* MnGeN₂ (P6₃/mmc, No. 194): HSE06 density of states within about 0.2 eV of the Fermi level 0.120 states/eV per atom, spin polarisation near the Fermi level 69.02 %, shear modulus (Hill average) 141.8 GPa, Young's modulus (Hill average) 343.7 GPa, elastic constant C11 319.7 GPa, elastic constant C12 84.94 GPa
* K₃Ce₂NpSe₆ (C2/m, No. 12): HSE06 calculated band gap 2.05 eV
* Ba₃HfF₁₀ (Cmcm, No. 63), aluminum at the hafnium position (AlHf): HSE06 (remark: further charges may be stable) transition level above valence band (0/-1) 2.12 eV, transition level below conduction band (0/-1) 6.83 eV
* Y2AgZn4Al3 (P-4m2): r²SCAN width of hyperbolic range 0.00 eV, mean interband ε2 from 800 to 2500 nm 29
* Cs₂NaInI₄ (P2/m, No. 10), biaxially strained by +3% in the (001) plane: MACE-MPA-0 (machine-learned potential) energy relative to the unstrained cell 3.297 meV/atom, mean in-plane stress, positive in tension 0.322 GPa
* NASICON-type CaTi₄(PO₄)₆: r²SCAN shear modulus 53.8 GPa, Young's modulus 129 GPa, Poisson ratio 0.20, density 2.96 g/cm³, hydrostatic bulk modulus 65.1 GPa, universal anisotropy index 0.91
* CaLaMgSn (F-43m): r²SCAN mean Bader basin volume (Ca) 16.0 Å³, mean Bader basin volume (La) 28.8 Å³, mean Bader basin volume (Mg) 26.7 Å³, mean Bader basin volume (Sn) 46.7 Å³
* AgNiF3 (R-3c): r2SCAN+U distance to the next valence band of its spin 0.00 eV
* Nb(110)/GaN(112̄0): r2SCAN+rVV10 with HSE06 band edges electron barrier 0.83 eV [experimental value: Nb on GaN: Schottky barrier for electrons 0.63 eV (n-type, ideality factor 1.5)]
* Sr₃Ga₃Ge₂TaO₁₄ (P321, No. 150), biaxially strained by +1% in the (0001) plane: MACE-MPA-0 (machine-learned potential) energy relative to the unstrained cell 1.222 meV/atom, mean in-plane stress, positive in tension 1.367 GPa
* Nb3Fe (Fm-3m), on the lattice of Nb3Ru: HISS lowest optical phonon at the zone centre (negative if imaginary) 94.82 cm⁻¹
* Hf₂Pt₂In (P4/mbm, No. 127): r²SCAN field gradient Vzz (In) 7.46 ×10²¹ V/m², field gradient's asymmetry (In) 0.00
* glassy B₃₂C₅₁N₁₇ (at.%, ρ = 2.751 g/cm³): r2SCAN+rVV10 (remark: a learned potential made the glass) Young's modulus 415 GPa, mean coordination 3.56, mean bond length 1.535 Å, formation energy 0.0733 eV/atom, pressure 5.9 GPa
* YMgGa (P6₃mc, No. 186), at 4 GPa: r2SCAN+SOC calculated band gap 0.00 eV
* CaO, at 12 GPa: CAM-B3LYP calculated band gap 8.52 eV [experimental value: CaO (rocksalt, Fm-3m) at ambient pressure: band gap 6.9 eV]
* Fe₆PtNi (Fm3̄m, No. 225): r²SCAN density of states within about 0.2 eV of the Fermi level 0.979 states/eV per atom, spin polarisation near the Fermi level -74.66 %, largest spin moment on one atom 2.876 μB
* Cu(AsF₆)F (Imma, No. 74): r²SCAN gap slope with pressure -6.8 meV/GPa, calculated gap slope with log volume 0.07 eV, calculated least direct gap slope with log volume 0.17 eV, log moment slope with log volume -0.02, hydrostatic bulk modulus 9.9 GPa
* Mg₃VO₄ (Pm3̄m, No. 221), start: r²SCAN: spin-polarised G₀W₀@r2SCAN (with r2SCAN+U's spin-orbit coupling added) band gap by G0W0 from r2SCAN with spin-orbit coupling 2.96 eV, splitting of the conduction edge between the spins by G0W0 from r2SCAN with spin-orbit coupling 0.00 eV, margin from the conduction edge up to the lowest empty d level by G0W0 from r2SCAN with spin-orbit coupling 1.85 eV
* Tl₂Se (P3̄m1, No. 164): r2SCAN+rVV10 magnetic moment 0.00 μB/atom
* elpasolite Rb2KGaF6 (Fm-3m): r²SCAN energy above hull 0.0 meV/atom, cohesive energy 4.11 eV/atom, density 3.85 g/cm³
* Ba₃Ga₄Ge₂ (C2/m, No. 12): r²SCAN mean Bader charge (Ba) 1.22 e, mean Bader charge (Ga) -0.43 e, mean Bader charge (Ge) -0.97 e
* Na₂ThP₂ (P3̄m1, No. 164): HSE06 calculated band gap 1.97 eV
* Zn(0001)/diamond-type C(110): r2SCAN+rVV10 (remark: this method failed its lab check) work of separation 2.45 J/m², work of adhesion (at most twice the metal's surface energy) 1.15 J/m², contact angle 0 degrees
* Ru₄Al₃B₂ (P4/mmm, No. 123), electrons as charge carriers: HSE06+SOC highest power factor over relaxation time (300 K) 0.10 ×10¹⁰ W/(m K² s), highest power factor over relaxation time (600 K) 0.0054 ×10¹⁰ W/(m K² s)
* Chevrel-phase SmMo₆S₈: r²SCAN mean Bader charge (Sm) 2.00 e, mean Bader charge (Mo) 0.98 e, mean Bader charge (S) -0.99 e
* BaCa₃Pd (Pm3̄m, No. 221), nickel at the palladium position (NiPd), on 1 of 8 sublattice sites: HSE06 substitution energy 1.65 eV
* Pd₅ZnP (P4/mmm, No. 123): r²SCAN rms displacement at 298 K (Pd, c) 0.081 Å, rms displacement at 298 K (Pd, perpendicular to c) 0.085 Å, rms displacement at 298 K (Zn, c) 0.095 Å, rms displacement at 298 K (Zn, perpendicular to c) 0.098 Å, rms displacement at 298 K (P, c) 0.080 Å, rms displacement at 298 K (P, perpendicular to c) 0.072 Å
* Sr₃As₄(010) deposited on CaMg₂Bi₂(101̄1): r2SCAN+rVV10 with HSE06 band edges valence offset (film less substrate) -0.923 eV, conduction offset (film less substrate) -0.363 eV
* glassy O₆₆.₆₇Hf₁₆.₆₇Si₁₆.₆₇, lead at the hafnium position (PbHf): HSE06 (remark: this method failed its lab check; a learned potential made the glass) standard deviation over sites of the transition level above valence band (0/-1) 0.35 eV, standard deviation over sites of the transition level above valence band (-1/-2) 0.28 eV, standard deviation over sites of the transition level above valence band (0/-2) 0.28 eV
* InSb₂S₄Cl (C2/m, No. 12), after r2SCAN+rVV10 structural relaxation: DD-r2SCANH with spin-orbit coupling calculated band gap 2.28 eV [experimental value: band gap 1.8 eV (UV-vis diffuse reflectance)]
* CaV₂O₄ (Pnma, No. 62): r2SCAN+rVV10 highest zone-centre line's slope with pressure 2.77 cm⁻¹ per GPa, highest zone-centre line's Grüneisen parameter 0.81, highest Raman-active line's slope with pressure 3.98 cm⁻¹ per GPa, least Grüneisen parameter of a zone-centre line above 50 cm⁻¹ -0.39, bulk modulus under hydrostatic pressure 189 GPa, highest vibration at Γ, without the longitudinal shift 647 cm⁻¹
* Bi₂O₂S (I4/mmm, No. 139), hole carriers: HSE06+SOC highest power factor over relaxation time (300 K) 140 ×10¹⁰ W/(m K² s), highest power factor over relaxation time (600 K) 190 ×10¹⁰ W/(m K² s), highest power factor over relaxation time (900 K) 210 ×10¹⁰ W/(m K² s)